Simulation summary

At the r²SCAN+rVV10 level, RbLaHgCl6 (P-31c) shows a quadrupole coupling size (La) of 5.83 MHz, a highest NQR line (La) of 1.25 MHz, a field gradient Vzz (Cl) of 6.87 ×10²¹ V/m², a field gradient's asymmetry (Cl) of 0.58, a quadrupole coupling size (Cl) of 13.6 MHz and a highest NQR line (Cl) of 7.16 MHz.

At the r2SCAN level, a (310) slab of skutterudite iridium triarsenide (outermost layer As, subsurface 2 Ir, from the bulk band edges) shows a surface ionization energy of 4.38 eV.

At the r²SCAN with independent particles and HSE06's gap, at long wavelengths level, AlTa2O6 (P42/mnm) (gap: HSE06, wavelength: 589, thickness: 500) shows a long-wave refractive index by independent particles of 2.409 and a long-wave birefringence by independent particles of 0.601.

According to HISS, YAg2Si2 (I4/mmm) has a theoretical band gap of 0.00 eV.

At the r²SCAN+rVV10 level, C<sub>6</sub>H<sub>4</sub>BaN<sub>2</sub>O<sub>5</sub> (P-1) shows a volume of 11.3 Å³/atom. When it is measured, the volume is 11.75 Å³/atom (295 K, diffraction).

According to r2SCAN, Sc3AuZn3Si2 (P-62m) has a density of states within about 0.2 eV of the Fermi level of 0.224 states/eV per atom.

At the r2SCAN level, SrTa<sub>4</sub>O<sub>11</sub> (strontium tantalum oxide) (P6<sub>3</sub>22) (T = 300 K) shows a lattice thermal conductivity (a) of 1.8 W/(m K), a lattice thermal conductivity (b) of 1.8 W/(m K) and a lattice thermal conductivity (c) of 3.4 W/(m K).

At the BEEF-vdW level, the Y-Zn-Al-Ga compound Y<sub>6</sub>Zn<sub>4</sub>AlGa (C2/m) shows a formation energy of -0.43 eV/atom.

According to r²SCAN with HSE06 band edges, a native Si interstitial (Si<sub>i</sub>) in 24R-silicon carbide (at the allowed chemical potentials that minimize its formation energy) (remark: further charges may be stable) has a formation energy with Fermi level at valence band top (charge +4) of 2.71 eV, a formation energy with Fermi level at valence band top (charge +3) of 4.01 eV, a formation energy with Fermi level at valence band top (charge +2) of 4.95 eV and a formation energy with Fermi level at valence band top (charge +1) of 7.39 eV.

At the LDA level, Hf<sub>4</sub>ZrS<sub>5</sub>Se<sub>5</sub> (P3m1) (remark: doubtful: it includes the strain energy of another functional's geometry) shows a formation energy of -1.50 eV/atom.

According to r2SCAN, a (10-10) thin film of Mg-Y-Ir-Au compound Mg<sub>3</sub>Y<sub>3</sub>Ir<sub>2</sub>Au (thickness t ≈ 13 Å (ordered-cell indices), La substitution at the outermost Y sites) has a density of states within about 0.2 eV of the Fermi level of 0.597 states/eV per atom.

At the r2SCAN level, Nd<sub>3</sub>Si<sub>2</sub>O<sub>8</sub>Cl (C2/c) (T = 600 K) shows a median free path (heat carriers) of 3.0 nm, a median speed (heat carriers) of 2.4 km/s and a median lifetime (heat carriers) of 1.4 ps.

At the HSE06 with spin–orbit coupling level, p-type transport in Ba<sub>2</sub>ZnZrS<sub>5</sub> (barium zinc zirconium sulfide) (Cmc2<sub>1</sub>) shows a Seebeck coefficient at 900 K (doping 1e+18 per cm³) of 732 μV/K, a Seebeck coefficient at 900 K (doping 1e+19 per cm³) of 534 μV/K, a Seebeck coefficient at 900 K (doping 1e+20 per cm³) of 338 μV/K and a Seebeck coefficient at 900 K (doping 1e+21 per cm³) of 159 μV/K.

At the r²SCAN with HSE06 band edges level, a CaAg/β-Ga<sub>2</sub>O<sub>3</sub> (100) stack (remark: this method failed its lab check) shows an electron barrier of 0.07 eV and a hole barrier of 4.11 eV.

At the HSE06 level, Sc on Zr's site in monoclinic ZrO2 (P21/c) shows a transition level above valence band (+2/+1) of 0.56 eV, a transition level below conduction band (+2/+1) of 4.64 eV, a transition level above valence band (+1/-1) of 0.81 eV and a transition level below conduction band (+1/-1) of 4.39 eV.

At the r2SCAN level, Ba<sub>3</sub>Sc<sub>2</sub>O<sub>5</sub>Te (P4/mmm) shows a highest polar longitudinal frequency of 788 cm-1.

At the PBEsol level, a neutral vacancy on the Zn sublattice (VZn) (site 1 of 4) in Ca-La-Zn compound Ca<sub>3</sub>LaZn<sub>8</sub> (P3) (cell size N<sub>atoms</sub> = 36) shows a density of states within about 0.4 eV of the Fermi level of 0.535 states/eV per atom.

According to r2SCAN, CaReO<sub>4</sub>Cl·2H<sub>2</sub>O (Cmcm) has an electrons per atom (filled shells, Re 5d) of 3.8, a band centre from the valence band top (filled shells, Re 5d) of -4.77 eV, an electrons per atom (filled shells, O 2p) of 4.9, a band centre from the valence band top (filled shells, O 2p) of -2.95 eV, an electrons per atom (filled shells, H 1s) of 0.4 and a band centre from the valence band top (filled shells, H 1s) of -6.43 eV.

According to HSE12, Ba<sub>6</sub>FeCoC<sub>8</sub> (barium iron cobalt carbide) (P-1) has a density of states within about 0.4 eV of the Fermi level of 0.244 states/eV per atom, a spin polarisation near the Fermi level of -6.11 % and a largest spin moment on one atom of 2.317 μB.

At the PET-OMat-S (machine-learned potential) level, the Ba-Mg-Cu compound BaMg<sub>2</sub>Cu<sub>2</sub> (I4/mmm) (uniaxial [001] strain of -0.75%) shows a lowest optical phonon at the zone centre (negative if imaginary) of 90.79 cm⁻¹.

According to r²SCAN with HSE06 band edges, a Mg<sub>2</sub>Er/6H-SiC (0001) stack (remark: this method failed its lab check; 4f levels left out) has an electron barrier of 1.92 eV and a hole barrier of 0.99 eV.

According to r²SCAN with HSE06 band edges, interstitial O in Na2Ta4O11 (R-3c) (remark: further charges may be stable) has a transition level above valence band (0/-2) of 2.32 eV and a transition level below conduction band (0/-2) of 2.69 eV.

According to r2SCAN, CuInSeS (R3m) has a field gradient Vzz (Cu) of 4.28 ×10²¹ V/m², a field gradient's asymmetry (Cu) of 0.00, a quadrupole coupling size (Cu) of 22.8 MHz, a highest NQR line (Cu) of 11.4 MHz, a field gradient Vzz (In) of -10.2 ×10²¹ V/m² and a field gradient's asymmetry (In) of 0.00.

According to r²SCAN+rVV10, Cs<sub>3</sub>AuF<sub>2</sub> (cesium gold fluoride) (Pmc2<sub>1</sub>) has a theoretical band gap of 2.71 eV.